Simulation summary

When AlPdRbF6 [Pnma] is calculated with r²SCAN, the electron density of states mass is 28 m_e, the effective density of conduction states at 300 K is 3.8e+21 per cm³, the distance to the next conduction band of its spin is 0.00 eV, the hole mass is 6.5 m_e, the hole density of states mass is 16 m_e and the effective density of valence states at 300 K is 1.6e+21 per cm³.
We ran r²SCAN+rVV10 on melt-quenched amorphous Zn–Sn–W–O (20.4 at.% Zn, 13.1 at.% Sn, 5 at.% W and 61.5 at.% O) (remark: a learned potential made the glass) and found that its density is 6.293 g/cm³, its Young's modulus is 97.377 GPa, its mean coordination of the cations is 5.013, its mean bond length is 2.009 Å and its formation energy is -1.777 eV/atom.
When an indium substitutional on tin in SnSiSe3 [P21/c] (growth conditions most conducive to defect formation) is calculated with r²SCAN+rVV10 with HSE06 band edges, the formation energy with Fermi level in mid gap is 0.66 eV.
When PbS [P21/m] is calculated with r²SCAN+rVV10, the bulk over shear modulus is 2.42, the longitudinal sound speed is 2.45 km/s, the transverse sound speed is 1.27 km/s, the mean sound speed is 1.42 km/s, the Debye temperature is 137 K and the minimum lattice thermal conductivity is 0.29 W/(m K). When PbS (Fm-3m) is measured, the mean speed of sound is 2.128 km/s. When PbS (NaCl type, Fm-3m) is measured, the longitudinal speed of sound is 3460 m/s. When PbS (cubic, Fm-3m) is measured, the transverse speed of sound is 1840 m/s (298 K) and the Debye temperature is 227 K (single crystal).